When RhP3 in Im-3 is calculated with r²SCAN, the PDOS(EF) of rhodium 4d orbitals per eV per atom of Rh is 0.073 and the PDOS(EF) of phosphorus 3p orbitals per eV per atom of P is 0.022.
When kesterite CZTS is calculated with HSE, the volume is 20.2 Å^3/atom. As measured, it has a volume of 20.02 Å³/atom (293 K, diffraction).
When TaHf3CN3 in #156 is calculated with GGA-PBEsol, the wavenumber of the lowest-lying optical phonon at the Brillouin zone centre (negative if imaginary) is 81.42 cm^-1, the phonon-limited in-plane resistivity ρab at 300 K is 52.34 micro-ohm cm, the c-axis resistivity due to electron-phonon scattering at 300 K is 20.03 micro-ohm cm, the EPC constant λ is 0.350 and the electron mean free path at 300 K is 7.016 nm.
When ordered Mg0.5Zn0.5Te in #8 is calculated with r²SCAN+rVV10, the me* is 0.20 m0.
When CuCsPSe3 in #14 is calculated with r²SCAN, the volume is 29.1 Å^3/atom.
When PdSrSb in #63 is calculated with r²SCAN+rVV10 (remark: doubtful), the electronic DOS in a window of about ±0.4 eV centered on the Fermi energy is 0.625 states/eV per atom.
When AlGa2PTe3 in #8 is calculated with SG4, the volume is 26.8 Å^3/atom.
When AlCaSi2 in #164 is calculated with r²SCAN, the PDOS(EF) of calcium 3d orbitals per eV per atom of Ca is 0.19, the PDOS(EF) of aluminum 3p orbitals per eV per atom of Al is 0.022 and the PDOS(EF) of silicon 3p orbitals per eV per atom of Si is 0.14.
We ran r²SCAN+rVV10 with HSE06 band edges on the V_{Se} defect in ordered Sb2Se0.75S2.25 in #2 (site 2i at 0.27 0.3 0.29) (remark: further charges may be stable) and found that its ε(+2/0) − Ev is 0.98 eV and its Ec − ε(+2/0) is 0.70 eV.
We ran r²SCAN on ZnNi2Co in #123 and found that its ρ is 9.02 g cm⁻³.
We ran r²SCAN+U on NaNpMo2O8 in I-4 and found that its Np spin moment magnitude (with SOC) is 3.31 μ_B and its net spin magnetisation including spin-orbit coupling is 3.87 μB per formula unit.
When AlB2-type calcium disilicide in #191 is calculated with r²SCAN, the VLT (10 nm film) is 62 %, the width of the hyperbolic frequency range is 0.00 eV and the average interband ε₂ between 800 and 2500 nm is 33.